Simulation summary

In the lab, UO2 (Fm-3m) shows a = 5.46 Å (cubic, oxide formed on uranium at 140 C, X-ray powder diffraction). When uranium dioxide (UO$_{2}$) (Fm-3m) is calculated with revPBE+D3, the cell length a is 5.390 Å.

In the lab, Rh2Si (Pnma) shows a = 5.41, b = 3.93, c = 7.38 Å (X-ray diffraction, on the paper's own axes). We ran optB88-vdW on Rh$_{2}$Si (Pnma) and found that its cell length a is 5.529 Å, its unit-cell edge length b is 3.963 Å and its c lattice constant is 7.406 Å.

When SrCN2 (R-3m) is measured, a = 3.973, c = 15.028 Å (293 K, diffraction). We ran r2SCAN+D3 on β-strontium cyanamide and found that its cell length a is 3.952 Å and its c lattice constant is 15.096 Å.

When CaFeC (P4/nmm) is calculated with r²SCAN, the cell length a is 3.444 Å, the c lattice constant is 8.082 Å, the crystallographic density D$_{x}$ is 3.740 g/cm³, the average nearest-neighbor distance ⟨d$_{NN}$⟩ is 2.233 Å and the mean interatomic distance between calcium and its 13 nearest neighbouring atoms is 3.086 Å.

When BaSbSe$_{2}$F (P2$_{1}$/c) is calculated with r2SCAN+D3(BJ), the cell length a is 14.17 Å, the unit-cell edge length b is 6.287 Å, the c lattice constant is 6.214 Å, the crystallographic density D$_{x}$ is 5.239 g/cm³, the average nearest-neighbor distance ⟨d$_{NN}$⟩ is 2.595 Å and the conventional-cell β is 92.91 °.

When La2PdCuGe2 (P-6m2) is calculated with r²SCAN, the cell length a is 4.313 Å, the c lattice constant is 8.452 Å, the crystallographic density D$_{x}$ is 7.234 g/cm³, the average nearest-neighbor distance ⟨d$_{NN}$⟩ is 2.747 Å, the shortest center-to-vertex distance in the La coordination polyhedron is 3.262 Å and the distance from lanthanum to the furthest atom in its first coordination sphere is 3.269 Å.

When AuSn4InSb4 (P2) (at 4.5 GPa) is calculated with GGA-PBEsol, the cell length a is 6.477 Å, the unit-cell edge length b is 6.373 Å, the c lattice constant is 6.486 Å, the crystallographic density D$_{x}$ is 8.533 g/cm³, the average nearest-neighbor distance ⟨d$_{NN}$⟩ is 2.874 Å and the shortest center-to-vertex distance in the Au coordination polyhedron is 2.840 Å.

Experimentally, NaNiO2 (C2/m) has a = 5.321, b = 2.844, c = 5.582 Å (powder diffraction, on the paper's own axes). When O'3-sodium nickel oxide is calculated with BLYP, the cell length a is 5.589 Å, the unit-cell edge length b is 2.878 Å, the c lattice constant is 5.687 Å and the lattice angle β is 112.10 °.

We ran r²SCAN on In4NP2As (Pm) and found that its cell length a is 6.612 Å, its unit-cell edge length b is 4.029 Å, its c lattice constant is 7.038 Å, its crystallographic density D$_{x}$ is 5.405 g/cm³, its average nearest-neighbor distance ⟨d$_{NN}$⟩ is 2.379 Å and its conventional-cell β is 90.38 °.

We ran r²SCAN on BaZnIn$_{3}$ (I4mm) and found that its cell length a is 4.796 Å and its c lattice constant is 11.94 Å.

When C$_{46}$H$_{26}$Br$_{6}$N$_{8}$O$_{12}$ (P-1) (at 2 GPa) is calculated with rVV10, the cell length a is 9.851 Å, the unit-cell edge length b is 9.448 Å, the c lattice constant is 11.85 Å, the crystallographic density D$_{x}$ is 2.253 g/cm³, the average nearest-neighbor distance ⟨d$_{NN}$⟩ is 1.222 Å and the shortest center-to-vertex distance in the N coordination polyhedron is 1.068 Å.

When silicon at the carbon position (Si$_\text{C}$) in discandium carbide (Sc$_{2}$C) (P-3m1) (1 in 9) is calculated with r²SCAN, the cell length a is 3.380 Å, the c lattice constant is 5.703 Å, the mean dopant-site bond length (CN = 6) is 2.541 Å and the per-atom volume change ΔV/V$_{0}$ is 4.199 %.

We ran r²SCAN on nickel at the cobalt position (Ni$_\text{Co}$) in CuCoGaO$_{4}$ (Imma) (1 in 4) (remark: not the ground state) and found that its cell length a is 5.834 Å, its unit-cell edge length b is 5.893 Å, its c lattice constant is 8.271 Å, its mean dopant-site bond length (CN = 4) is 1.932 Å and its per-atom volume change ΔV/V$_{0}$ is -0.077 %.

When antimony at the selenium position (Sb$_\text{Se}$) (site 2 of 3) in ordered In$_{0.25}$Ga$_{0.75}$Te$_{0.25}$Se$_{0.75}$ (P3m1) (1 in 12) is calculated with r2SCAN+D3(BJ), the cell length a is 3.939 Å, the c lattice constant is 16.35 Å, the mean dopant-site bond length (CN = 3) is 2.595 Å and the per-atom volume change ΔV/V$_{0}$ is 0.165 %.

Experiment gives Y2Si2O7 (P21/m) a = 5.036, b = 8.065, c = 7.327 Å (single crystal, single-crystal X-ray diffraction, on the paper's own axes). Experiment gives unstrained Y2Si2O7 (β, C2/m) a density of 4.02 g/cm³ (theoretical (X-ray) density). When Y2Si2O7 (P21/m) (+1% biaxial strain in the (001) plane) is calculated with r²SCAN, the cell length a is 5.092 Å, the unit-cell edge length b is 8.154 Å, the c lattice constant is 7.289 Å, the crystallographic density D$_{x}$ is 4.010 g/cm³, the average nearest-neighbor distance ⟨d$_{NN}$⟩ is 1.727 Å and the shortest center-to-vertex distance in the O coordination polyhedron is 1.610 Å.

We ran r²SCAN on carbon at the silicon position (C$_\text{Si}$) in Sr$_{2}$AgGeSi$_{2}$ (Fmmm) (1 in 8) and found that its cell length a is 8.421 Å, its unit-cell edge length b is 9.302 Å, its c lattice constant is 14.50 Å, its mean dopant-site bond length (CN = 3) is 2.098 Å and its per-atom volume change ΔV/V$_{0}$ is -2.838 %.